* Ti4Ga2Sn5Ge (space group Cm): LAK (remark: doubtful: it includes the strain energy of another functional's geometry) E_f -0.09 eV/atom
* orthorhombic NaGaTeSe (space group I2_12_12_1): G0W0 with spin-orbit coupling computed band gap 3.02 eV
* triclinic ordered CsRbTe1.5S1.5 (space group P1), (011) face: r²SCAN+rVV10 surface energy σ 0.29 J/m^2
* rhombohedral GaSiTe (space group R-3m), conduction electrons: r²SCAN with spin–orbit coupling (remark: The undoped crystal's own electrons and holes change the coefficient by 10 μV/K or more up to 10¹⁸ per cm³ at 900 K, and the second set's often at heavier doping and lower temperature too. Those values hang on the gap, and on giving electrons and holes the same relaxation time. r2SCAN usually makes a gap too narrow. HSE06 gives these bands a gap of 1.08 eV) thermoelectric power at 900 K and a carrier density of 1e+18 cm⁻³ -398 μV/K, thermoelectric power at 900 K and a carrier density of 1e+19 cm⁻³ -452 μV/K, thermoelectric power at 900 K and a carrier density of 1e+20 cm⁻³ -267 μV/K, thermoelectric power at 900 K and a carrier density of 1e+21 cm⁻³ -120 μV/K
* GdH2Cl (space group R-3m): r²SCAN+rVV10 computed smallest direct bandgap minus fundamental bandgap of an isolated layer 0.27 eV, monolayer ionization potential 5.80 eV, work function difference ΔΦ between the two faces of a free-standing layer 0.00 eV, computed bandgap difference ΔEg (isolated layer minus bulk crystal) 0.02 eV, total magnetic moment per area of an isolated single layer 0 μB per nm²
* AlB2-type CrB2 (space group P6/mmm), -1.5% biaxial strain in the (0001) plane: PET-OMat-S (machine-learned potential) average volume per atom 7.5 A^3/atom [measured: unstrained CrB2 (P6/mmm): volume 7.82 Å³/atom (diffraction)]
* AlN, sulfur-titanium pair (S_N–Ti_Al): HSE06 binding energy Eb for S_N[+] + Ti_Al[+] ⇌ (S_N-Ti_Al)[2+] (energy released on pairing) -0.50 eV, binding energy Eb for S_N[+] + Ti_Al[0] ⇌ (S_N-Ti_Al)[+] (energy released on pairing) 0.50 eV, binding energy Eb for S_N[+] + Ti_Al[-] ⇌ (S_N-Ti_Al)[0] (energy released on pairing) 1.43 eV
* monoclinic Li4FeGeO6 (space group C2): r²SCAN+U energy separation to the next valence band of the same spin 0.95 eV
* trigonal ordered Ba0.25Sr0.75Cu (space group P3m1): r²SCAN+rVV10 bare Drude plasma energy 3.19 eV, lowest principal unscreened plasma frequency 3.07 eV, quasi-static Q_LSPR (−ε1/ε2) at 633 nm 1.3, solar absorptance at zero transmittance 36 %, daylight transmittance of a 10 nm film 54 %
* tetragonal ordered Mo0.5W0.5Ir2Ga (space group P4/mmm): PBEsol+DMFT largest lasting magnetic moment of any d shell in the paramagnetic regime 0.133 Bohr magnetons, largest instantaneous d-shell moment m_inst 1.755 Bohr magnetons, quasiparticle mass renormalization 1.057
* RbCrF6 (space group R-3), -3.6% biaxial strain in the (0001) plane, other dimensions held: PBEsol lowest optical phonon frequency at Γ (imaginary shown as negative) 72.77 cm⁻¹
* orthorhombic Th2BC (space group Cmcm), (010) face: r2SCAN surface energy σ 0.85 J/m^2
* YSi2 (10-11) [P6/mmm] contact on 4H SiC (11-20): r²SCAN+rVV10 with HSE06 band edges (remark: this method failed a lab check: a barrier's change between two metals on one substrate) n-type Schottky barrier 1.50 eV, p-type Schottky barrier 1.65 eV
* Ir5Ni (space group P4/mmm), -1% biaxial strain in the (110) plane: PBEsol lowest optical phonon frequency at Γ (imaginary shown as negative) 82.23 cm⁻¹
* monoclinic Cu2HfTe2S (space group C2/m): r2SCAN S quadrupolar coupling constant CQ (absolute value) 7.44 MHz, maximum sulfur nuclear quadrupole resonance (NQR) frequency 3.76 MHz
* stannite Cu2CdSiTe4 (space group I-42m), +1.5% biaxial strain in the (001) plane: HSE06 lowest optical phonon frequency at Γ (imaginary shown as negative) 45.19 cm⁻¹
* rhombohedral As8Te9 (space group R-3m): r²SCAN+rVV10 interband imaginary permittivity ε″ at 3 eV 12, interband imaginary permittivity ε″ at 5 eV 2.4
* tetragonal Zr2CuAg (space group P4mm): r2SCAN mean atoms-in-molecules (AIM) basin volume for Zr 17.8 Å³, mean atoms-in-molecules (AIM) basin volume for Cu 17.0 Å³, mean atoms-in-molecules (AIM) basin volume for Ag 20.9 Å³
* ErSb/InGaP2 (110) Schottky contact: r²SCAN with HSE06 band edges (remark: this method failed a lab check: a barrier's change between two contacts on one III–V crystal; this method failed a lab check: a barrier's change between two nitrides or other such compounds on Si or Ge; 4f levels left out) n-type Schottky barrier 0.80 eV, p-type Schottky barrier 0.93 eV
* tetragonal ordered La3In0.8Ga0.2 (space group P4/mmm): r2SCAN 5p orbital population per In atom (occupied states) 2.1, occupied In 5p band centre relative to EF -1.20 eV, 4s orbital population per Ga atom (occupied states) 1.2, occupied Ga 4s band centre relative to EF -5.63 eV, 4p orbital population per Ga atom (occupied states) 2.1, occupied Ga 4p band centre relative to EF -1.18 eV
* orthorhombic YSn3 (space group Cmcm): r2SCAN real part of the dielectric function at 633 nm -8.9, imaginary part of the relative permittivity at 633 nm 23
* tetragonal Ti2CoAl (space group I4/mmm), neutral antisite titanium on the cobalt sublattice (Ti_Co), 32-atom cell: r2SCAN (remark: doubtful) largest local spin magnetic moment μ_spin 1.231 Bohr magnetons
* orthorhombic TeO3 (space group Pnna): SG4 average volume per atom 13.2 A^3/atom [measured: TeO3 (R-3c): volume 11.27 Å³/atom (diffraction)]
* rhombohedral Ba7Pd(BO3)6 (space group R-3): HSE06 ε_inf 3.47, real part of the refractive index 1.86, linear birefringence 0.035, reflectance in the transparent region below the gap 0.091, αe 50.7 Å³ per formula unit